Simulation summary

Q: What does PBEsol+DMFT at 600 K, paramagnetic give for CoLaI (space group P-3m1) (double counting: following, kelvin: 600)?
A: The charge gap of the paramagnetic DMFT solution is 0.0 eV, the DMFT mass renormalization is 1.6, the linear specific-heat coefficient γ (DMFT, per f.u.) is 14.1 mJ/(mol K²), the DMFT long-time local moment along one axis in the paramagnetic state, maximum over sites is 0.4 μB and the max. local √⟨m_z²⟩ (DMFT) is 1.46 μB.

Task: estimate the r2SCAN meta-GGA result for GaPtTh (space group P-62m).
Answer: unscreened plasma frequency ω_p from the r²SCAN functional 2.86 eV, ρ(300 K) for 8 nm × 8 nm wire from r2SCAN 50.2 μΩ-cm, ρ_ph(77 K) from Ziman's formula with r2SCAN 9.15 μΩ-cm, temperature coefficient of resistivity (TCR) due to electron-phonon scattering at 300 K, calculated with r2SCAN 0.34 % per K, electron momentum relaxation time at 300 K (Drude model) 13.7 fs and resistivity ratio of the least conductive to the most conductive direction at the r2SCAN level 1.68

Q: What does DFT (PBE) give for Ca3Ge (space group Pnma)?
A: The heat of formation is -0.41 eV per atom.

Q: What does r²SCAN+rVV10 give for SrRbCl3 (space group R-3)?
A: The magnetic moment is 0.00 μB/atom.

Task: estimate the r²SCAN+rVV10 result for Ca2TiO4 (space group I4/mmm).
Answer: crystallographic density D_x 3.71 g cm⁻³, decomposition energy (negative if stable) 43 meV atom⁻¹ and E_coh 6.37 eV per atom

As measured, Sn3O5PF (P21/c) has a band gap of 3.62 eV (powder, 295 K, diffuse reflectance).
Task: estimate the HSE06 hybrid DFT result for Sn3O5PF (space group P3).
Answer: computed minimum vertical gap between the valence and conduction bands 3.34 eV

Task: estimate the r2SCAN meta-GGA result for Sn3In2NbTh3 (space group Cmcm).
Answer: crystallographic density D_x 9.48 g cm⁻³, E_coh 4.77 eV per atom and total density of states (TDOS) at E_F 0.377 per eV per atom

Task: estimate the r2SCAN meta-GGA result for CaCu5-type YCu5 (space group P6/mmm).
Answer: crystallographic density D_x 7.71 g cm⁻³ and total density of states (TDOS) at E_F 0.46 per eV per atom

Task: estimate the r2SCAN meta-GGA result for MgTiN2 (space group R-3m).
Answer: ε_∞ (r2SCAN) 9.98

Task: estimate the r2SCAN meta-GGA result for Ce2MgOs (space group P4/mmm).
Answer: magnetic moment 0.24 μB/atom

Task: estimate the VASP (PBEsol) result for GaAs, doped with 10^16.5 cm⁻³ Zn, grown at 800 °C with anion share 0.05.
Answer: log₁₀(p/cm⁻³) 17.18, base-10 logarithm of the compensating charge per cubic centimeter 12.37, log10 of the solid solubility limit in atoms/cm³ 20.14 and supersaturation in energy terms -1.10 eV

Task: estimate the r2SCAN meta-GGA result for AuThSi (space group I41md).
Answer: magnetic moment 0.00 μB/atom

Task: estimate the r2SCAN meta-GGA result for Sr2NbMoO6 (space group I4/m).
Answer: μ_0M_s 0.00 T and energy of the lowest non-ferromagnetic order relative to the ferromagnetic state -162.5 meV per magnetic atom

Q: What does an optimally tuned hybrid (PBE-based, with a spin-orbit correction) give for Bi2Br3Cl3 (space group P-3)?
A: The computed band gap indirectness (E_dir − E_g) from the optimally tuned hybrid is 0.11 eV.

Task: estimate the HSE06 hybrid DFT result for Sr2AsI (space group R-3m).
Answer: V/N 36.4 Å³/atom

Task: estimate the DFT (PBEsol) result for W2Mo (space group I4/mmm) (remark: without LO-TO splitting).
Answer: ω_max(Γ) 249 1/cm

Measurements on unstrained CdCsF3 (perovskite (cubic), Pm-3m) find a density of 5.639 g/cm³ (298 K, X-ray).
Q: What does r2SCAN meta-GGA give for cubic perovskite CdCsF3 (space group Pm-3m) (+2% biaxial strain parallel to (001))?
A: The crystallographic density D_x is 5.410 g cm⁻³, the nearest-neighbor distance averaged over all atoms is 2.438 Å, the shortest center-to-vertex distance in the F coordination polyhedron is 2.215 Å, the first-shell F bond distance (max.) is 2.289 Å and the relative change in the (001) interplanar spacing is -1.299 %.

Q: What does DFT (PBEsol) give for TiSe2 (space group I41/amd)?
A: The lowest zone-centre optic mode frequency (negative when imaginary) is 53.89 1/cm.

Task: estimate the DFT (PBEsol) result for NaNCO (space group R3m).
Answer: computed minimum direct band gap 4.573 eV

Task: estimate the r²SCANh result for CuBaSF (space group P4/nmm).
Answer: V/N 19.0 Å³/atom

Task: estimate the r2SCAN meta-GGA result for Ni9Mg4Li2P3 (space group R-3m).
Answer: heat of formation -0.47 eV per atom

Q: What does r2SCAN meta-GGA give for ThAlNaO4 (space group I4mm)?
A: The V/N is 11.7 Å³/atom.

Q: What does revPBE give for D022-Ga3Ti (space group I4/mmm) (remark: doubtful: it includes the strain energy of another functional's geometry)?
A: The heat of formation is -0.32 eV per atom.

Task: estimate the DFT (PBEsol) result for AlB2-type NbB2 (space group P6/mmm) (remark: without LO-TO splitting).
Answer: ω_max(Γ) 809 1/cm